Computed values

Compound  Symmetry  Case  expt.  Method  Remark  Result
Pb₄LuNb₃O₁₃  P1  -  -  DFT-r2SCAN  -  net moment 0.00 μB/atom
ZnGaAlTe₄  I-4  -  -  r²SCAN+rVV10 shifted to the HSE06 gap  -  refractive index at long wavelengths 2.83; electronic permittivity 8.00; refractive index at 589 nm 3.17; birefringence at long wavelengths 0.008; birefringence at 589 nm 0.015; onset of direct absorption at 1 per μm 2.61 eV
KRa₂BiO₅  Immm  -  -  DFT-r2SCAN  -  energy of formation -1.94 eV/atom
OsAs₄  C222₁  temperature: 300  -  Boltzmann equation in PET-MAD, on a structure that the potential relaxed and DFT didn't  -  share of the lattice thermal conductivity that is tunnelling between modes at 300 K by the Boltzmann equation in a learned potential 0.43 %; share of the heat-carrying phonons' scattering that is by four-phonon collisions at 300 K by the Boltzmann equation in a learned potential 2.8 %; free path beyond which half of the heat is carried at 300 K by the Boltzmann equation in a learned potential 85.8 nm; lattice thermal conductivity along a at 300 K by the Boltzmann equation in a learned potential 16.19 W/(m K); lattice thermal conductivity along b at 300 K by the Boltzmann equation in a learned potential 13.69 W/(m K); lattice thermal conductivity along c at 300 K by the Boltzmann equation in a learned potential 15.18 W/(m K)
epsilon-TaN  P-62m  -  -  HSE06 with spin–orbit coupling  -  undoped Seebeck coefficient with scattering by density of states (300 K) 5 μV/K; undoped Seebeck coefficient with scattering by density of states (600 K) 10 μV/K; undoped Seebeck coefficient with scattering by density of states (900 K) 14 μV/K
Y₂Te₃  C2/m  -  -  r²SCAN+rVV10  -  electron mass (at 2° from [101]) 0.29 m_e; electron mass (along b) 0.30 m_e; electron mass (at 3° from [10−1]) 0.53 m_e
SrMgSi₂P₄  I-4  -  -  DFT-r2SCAN  -  largest longitudinal e 0.71 C/m²; largest longitudinal d 14.1 pC/N; largest shear d 56.0 pC/N; size of hydrostatic d 0.0 pC/N; largest longitudinal g 91.1 mV m/N; largest thickness coupling k2 3.6 %
CsKBa₂Sb₂  P-3m1  periodic 1/1 multilayer  -  TPSS  -  volume 41.2 Å³/atom
AuGeAs  C2  -  -  DFT-r2SCAN  -  energy above hull 36 meV/atom; cohesive energy 3.49 eV/atom; density 8.76 g/cm³; formation energy with spin-orbit coupling -0.108 eV/atom
ZnSc₆S₄  C2/m  (131)-oriented surface  -  DFT-r2SCAN  on (131), with the saddle 0.14 eV below the gas  barrier to splitting gaseous NH3 in r2SCAN 0.00 eV
La₂CoGe  R3m  -  -  DFT-HSE06  -  density of states within about 0.2 eV of the Fermi level 0.475 states/eV per atom; mean Fermi velocity 3.362 10⁵ m/s
Zn₄B₆O₁₃  I-43m  (211)-oriented surface  -  DFT-r2SCAN  -  surface energy 1.33 J/m2
LiInTeS  Cc  -  -  r²SCAN+rVV10  -  energy above hull 19 meV/atom; cohesive energy 3.38 eV/atom; density 4.30 g/cm³; formation energy with spin-orbit coupling -0.914 eV/atom
beta-LiVO(PO₄)  -  -  -  r²SCAN+U shifted to the HSE06 gap  -  refractive index at long wavelengths 1.85; electronic permittivity 3.44; refractive index at 589 nm 1.89; birefringence at long wavelengths 0.209; birefringence at 589 nm 0.232; Abbe number 32
HgVTe₂  P6₃/mmc  -  -  DFT-r2SCAN  -  volume 28.5 Å³/atom
chantalite (CaAl₂SiO₄(OH)₄)  -  at 300 kelvin  -  DFT-r2SCAN  -  cubic forces at classical thermal displacements percent of harmonic 15
GdInPo₂  R-3m  -  -  r²SCAN+rVV10  -  electron mass (in the ab plane) 0.44 m_e; electron mass (along c) 3.6 m_e
ScCoH₃  Cmcm  -  -  DFT-r2SCAN  -  mean electron mass 0.70 m_e
FeCo₃  P4/nmm  -  -  DFT-r2SCAN  -  shear modulus 111 GPa; Young's modulus 282 GPa; Poisson ratio 0.27; density 8.64 g/cm³; hydrostatic bulk modulus 202 GPa; universal anisotropy index 0.86
Sr₃P₂H₄  C2/m  -  -  r²SCAN+rVV10  -  energy of formation -0.81 eV/atom
RbEu(SeO₄)₂  C2/m  -  -  DFT-r2SCAN  -  elastic constant (C46) -2.9 GPa
naldrettite (Pd₂Sb)  -  (130)-oriented surface, top layer Pd, then Sb, Sb, Pd and Pd  -  DFT-r2SCAN  -  work function 4.69 eV
LaMnTiGe₂  I-4m2  -  -  MACE-MPA-0 (machine-learned potential)  -  elastic constant C44 57.73 GPa; Poisson's ratio (Hill average) 0.260; longitudinal speed of sound in a polycrystal 4.800 km/s; transverse speed of sound in a polycrystal 2.732 km/s; elastic Debye temperature 334.0 K
SrZrP₂  R-3m  -  -  DFT-r2SCAN  -  field gradient Vzz (Sr) -2.15 ×10²¹ V/m²; field gradient's asymmetry (Sr) 0.00; quadrupole coupling size (Sr) 15.9 MHz; highest NQR line (Sr) 2.64 MHz; field gradient Vzz (Zr) -1.60 ×10²¹ V/m²; field gradient's asymmetry (Zr) 0.00
CsAlVF6  Imma  -  -  r²SCAN+U  -  other spins edge below the valence band top 5.32 eV; other spins edge above the conduction band bottom 0.23 eV
Hf3Ge  P42/n  (111) surface  -  r²SCAN+rVV10  -  work function 4.07 eV
Ba₃NiTa₂O₉  P-3m1  -  volume = 13.53 Å³/atom (diffraction)  r²SCAN+D4  -  volume 13.5 Å³/atom
CdGeIn₂O₅  P3m1  -  -  r²SCAN+rVV10  -  volume 13.2 Å³/atom
Ti₂Fe₂RuIrAl₂  P-4m2  -  -  DFT-r2SCAN  -  magnetisation 0.074 T; spin polarisation at Fermi level -21 %
ZnMnSeS  R3m  -  -  r²SCAN shifted to the HSE06 gap  -  refractive index at long wavelengths 2.38; electronic permittivity 5.66; refractive index at 589 nm 2.52; birefringence at long wavelengths 0.052; birefringence at 589 nm 0.070; Abbe number 12
inverse spinel CuFe2O4  Imma  -  -  r²SCAN+U and HSE06  -  electronic permittivity 5.45; ionic permittivity 9.15; refractive index 2.34; birefringence 0.155; reflectance below the gap 0.160; electronic polarisability 10.6 Å³ per formula unit
K₂Cr₂O₇  C2/c  -  -  DFT-r2SCAN  -  gap slope with pressure -6.7 meV/GPa; calculated gap slope with log volume 0.16 eV; calculated least direct gap slope with log volume 0.11 eV; hydrostatic bulk modulus 23.8 GPa